| Crystal | Symmetry | Case | Functional | Result | experiment |
|---|---|---|---|---|---|
| magnesite (MgCO3) | R-3c | - | PBE+D3 | lattice constant a 4.662 Å; lattice constant c 15.022 Å | a = 4.643, c = 15.035 Å (X-ray diffraction) |
| m-Ni$_4$B$_3$ | - | (001)-oriented surface, no spin | r²SCAN | surface energy 2.11 J/m2 | - |
| A15 V3Ga | Pm-3n | - | r²SCAN | states at the Fermi level 0.85 per eV per atom | - |
| SrMgAu$_2$In | I-4m2 | - | r²SCAN | bulk modulus 63 GPa | - |